DFT results

At the r2SCAN meta-GGA level, Ba2CaMnSe4 (space group P21/m) shows a cell volume per atom of 30 Å^3/atom.

According to HSE06 hybrid DFT, TiFeB2 (space group Amm2) has a cell volume per atom of 9 Å^3/atom.

At the rev-vdW-DF2 level, Rb4Li2BiSb (space group Amm2) (+3% uniaxial strain along [001]) shows a cell volume per atom of 42 Å^3/atom.

According to PET-OMat-S (machine-learned potential), Nb3Co2Rh (space group Cm) (under an applied pressure of 6 GPa) has a cell volume per atom of 14 Å^3/atom.

At the r²SCAN+SOC level, GeSi7C2 (space group R3m) (at 6 GPa) shows a cell volume per atom of 16 Å^3/atom.

When AlF3 (R-3c) is measured, the volume is 10.92 Å³/atom (diffraction). At the OFR2 level, alpha-AlF3 (space group R-3c) shows a cell volume per atom of 11 Å^3/atom.

At the rVV10 level, TiF2Cl2 (space group P2/c) (under an applied pressure of 4.5 GPa) shows a cell volume per atom of 17 Å^3/atom.

At the r2SCAN meta-GGA level, TlCo3O6 (space group Cmcm) shows a cell volume per atom of 11 Å^3/atom.

According to MS-PBEl, LaPbBi2 (space group P4/mmm) has a cell volume per atom of 31 Å^3/atom.

Experiment gives V3Si (Pm-3n) a volume of 13.15 Å³/atom (diffraction). At the MS-B86bl level, A15 V3Si (space group Pm-3n) shows a cell volume per atom of 13 Å^3/atom.

At the DFT (PBEsol) level, Zr4Ag (space group I4/mmm) shows a cell volume per atom of 21 Å^3/atom.

Measurements on unstrained TaRu (P4/mmm) find a volume of 15.79 Å³/atom (diffraction). At the PET-OMat-S (machine-learned potential) level, TaRu (space group P4/mmm) (-0.75% uniaxial strain along [001]) shows a cell volume per atom of 16 Å^3/atom.

According to HSE06 hybrid DFT, BaSrCuO2Se (space group I4/mmm) (+0.5% biaxial strain in the (001) plane) has a cell volume per atom of 19 Å^3/atom.

At the HSE06 hybrid DFT level, BaSr2GeO5 (space group I4/mcm) shows a cell volume per atom of 16 Å^3/atom.

In experiments on TiC (Fm-3m), the volume is 10.13 Å³/atom (diffraction). At the DFT-LDA level, rock salt TiC shows a cell volume per atom of 10 Å^3/atom.

At the r2SCAN meta-GGA level, NiTi2O5 (space group Cmcm) shows a cell volume per atom of 11 Å^3/atom.

At the LDA+U level, MgZn4STe4 (space group I-4) shows a cell volume per atom of 26 Å^3/atom.

According to DFT (PBEsol), Mg5CdZn4Sn2 (space group I4/mmm) has a cell volume per atom of 19 Å^3/atom.

According to DFT-LDA, NiAs-type ScTe (space group P63/mmc) has a cell volume per atom of 24 Å^3/atom.

According to r2SCAN meta-GGA, Zr4NbFe5 (space group P4/mmm) has a cell volume per atom of 16 Å^3/atom.

At the r2SCAN meta-GGA level, Ag5Al4 (space group I4/mmm) shows a cell volume per atom of 16 Å^3/atom.

At the r2SCAN meta-GGA level, a random alloy of PdTe0.75Sb0.25 (space group P63/mmc) shows a cell volume per atom of 22 Å^3/atom.

According to MACE-MPA-0 (machine-learned potential), Ba2AuN (space group Cmcm) has a cell volume per atom of 29 Å^3/atom.

According to r2SCAN meta-GGA, Cu2Zn6Al (space group C2/m) has a cell volume per atom of 14 Å^3/atom.

At the SevenNet-0+D3(BJ) (machine-learned potential) level, alpha-N (space group Pa-3) shows a cell volume per atom of 22 Å^3/atom.

At the r2SCAN meta-GGA level, Mg8Pd2Ag (space group C2/m) shows a cell volume per atom of 19 Å^3/atom.

At the r2SCAN meta-GGA level, Sr5MgGa2 (space group I4/mcm) shows a cell volume per atom of 39 Å^3/atom.

Measurements on Mn2CrSbO6 (P21/c) find a volume of 10.63 Å³/atom (300 K, diffraction). According to r²SCAN+U, Mn2CrSbO6 (space group R3) has a cell volume per atom of 11 Å^3/atom.

At the r2SCAN meta-GGA level, RbRhSe2 (space group R-3m) shows a cell volume per atom of 24 Å^3/atom.

As measured, TbPO4 (I41/amd) has a volume of 12.19 Å³/atom (diffraction). According to r²SCAN+rVV10, tetragonal TbPO4 has a cell volume per atom of 12 Å^3/atom.

According to r2SCAN meta-GGA, Ti5Nb (space group P6/mmm) has a cell volume per atom of 17 Å^3/atom.

In experiments on C6H3Ag2ClO4S (P21/c), the volume is 12.55 Å³/atom (295 K, diffraction). At the r²SCAN+rVV10 level, C6H3Ag2ClO4S (space group P21/c) shows a cell volume per atom of 12 Å^3/atom.